{"formula": "CaSO4", "sg": "Pnma", "xc": "r²SCAN", "volume [Å³/atom]": 13.9, "measured": "CaSO4 (Cmcm): volume = 12.72 Å³/atom (diffraction)"}
{"formula": "Mg7Ti", "sg": "Fm-3m", "xc": "r²SCAN", "volume [Å³/atom]": 21.8}